First-principles data

r2SCAN+rVV10 predicts that monoclinic HgPt₄S₅ (P2/c) has an enthalpy of formation of -0.46 eV atom⁻¹.

r2SCAN+U gives Cs3NiO2(O2)2 (P-1) an enthalpy of formation of -1.08 eV atom⁻¹.

r2SCAN+U predicts that tetragonal sodium gadolinium tungstate (NaGdW₂O₈) (I-4) has an enthalpy of formation of -2.67 eV atom⁻¹.

r2SCAN+rVV10 gives MgGaSe2Br (I-42d) an enthalpy of formation of -1.11 eV atom⁻¹.

r²SCAN predicts that orthorhombic InPdSr (Pnma) has an enthalpy of formation of -0.72 eV atom⁻¹.

r2SCAN+rVV10 predicts that orthorhombic CdHgTe₂ (Pbam) has an enthalpy of formation of -0.31 eV atom⁻¹.

r²SCAN predicts that Li2Mn2OTe2 (P21/m) has an enthalpy of formation of -1.20 eV atom⁻¹.

SevenNet-0 (machine-learned potential) predicts that TiRuRhCo (Pmmm) has an enthalpy of formation of -0.39 eV atom⁻¹.

r²SCAN gives rhombohedral BiPt₅Y (R-3m) an enthalpy of formation of -0.59 eV atom⁻¹.

PBE gives trigonal SeTeW (P-3m1) (remark: doubtful: it includes the strain energy of another functional's geometry) an enthalpy of formation of -0.23 eV atom⁻¹.

PET-OMat-S (machine-learned potential) predicts that rhombohedral Al₂GaN₄Sc (R3m) has an enthalpy of formation of -1.07 eV atom⁻¹.

PBEsol gives Fe2PdPtNi4 (Pm) (2 + 2 superlattice) an enthalpy of formation of -0.09 eV atom⁻¹.

r²SCAN predicts that ZrTiGe (P4/nmm) has an enthalpy of formation of -0.83 eV atom⁻¹.

r2SCAN+U predicts that Ac2NiTcO6 (P4/mmm) has an enthalpy of formation of -2.73 eV atom⁻¹.

r²SCAN gives HfMn3Rh4 (Im-3m) an enthalpy of formation of -0.66 eV atom⁻¹.

r²SCAN gives Rb2AgBrF8 (Immm) an enthalpy of formation of -1.83 eV atom⁻¹.

WC predicts that CaSi2 (Fm-3m) (remark: doubtful: it includes the strain energy of another functional's geometry) has an enthalpy of formation of 0.43 eV atom⁻¹. As measured, CaSi2 (6-layer polytype, R-3m) has a formation enthalpy of -113.4 kJ/mol, or -0.3918 eV/atom (powder, 298 K, Knudsen effusion mass spectrometry and microbalance).

r2SCAN+rVV10 predicts that rhombohedral Ge₂I₆Ru (R-3) has an enthalpy of formation of -0.20 eV atom⁻¹.

r²SCAN predicts that orthorhombic Ge₂LiN₃ (Cmc2₁) has an enthalpy of formation of -0.38 eV atom⁻¹.

r²SCAN gives cubic FeGeNi (F-43m) an enthalpy of formation of -0.09 eV atom⁻¹.

HSE06 gives CaF2 (Pnma) an enthalpy of formation of -4.03 eV atom⁻¹. Measurements on CaF2 (Fm-3m) find a formation enthalpy of -290.3 kcal/mol.

r2SCAN+rVV10 predicts that LuIrBi (F-43m) has an enthalpy of formation of -0.69 eV atom⁻¹.

PBE predicts that cubic Cs₂F₆MgYb (Fm-3m) has an enthalpy of formation of -3.24 eV atom⁻¹.

r²SCAN gives Al3NbV2O12 (C2/m) an enthalpy of formation of -2.92 eV atom⁻¹.